First-principles data

Crystal & Symmetry & Theory & Remark & Result & experiment \\
\hline
Bi2Ge3Te6 & R-3m & GW (G0W0 from r2SCAN) & - & calculated smallest valence-to-conduction band separation at the same k-point 0.92 eV; VBM quasiparticle weight Z 0.76; CBM quasiparticle weight Z 0.77 & band gap 0.24 eV (0 K, intrinsic conductivity against temperature) \\
Y4Bi3Te & I4/mmm & r2SCAN+rVV10 & - & modulus of rigidity (G) 38.4 GPa; E 95.8 GPa; Poisson ratio (ν) 0.25; calculated density 7.53 g cm⁻³; bulk modulus under hydrostatic loading 62.6 GPa; A^U 1.3 & - \\
Rb6SeI2Br2 & C2/m & r2SCAN+rVV10 & - & calculated smallest valence-to-conduction band separation at the same k-point 1.93 eV; calculated band gap in the presence of spin-orbit coupling 1.86 eV & - \\
Bi2OS2 & Cmc21 & r2SCAN + spin-orbit coupling & The undoped crystal's own electrons and holes change the coefficient by 10 μV/K or more up to 10¹⁸ per cm³ at 900 K, and the second set's often at heavier doping and lower temperature too. Those values hang on the gap, and on giving electrons and holes the same relaxation time. r2SCAN usually makes a gap too narrow. HSE06 gives these bands a gap of 1.29 eV & ratio of electrical conductivity to relaxation time at 600 K without doping 0.00025 ×10¹⁸ per Ω m s; ratio of electrical conductivity to relaxation time at 900 K without doping 0.011 ×10¹⁸ per Ω m s & - \\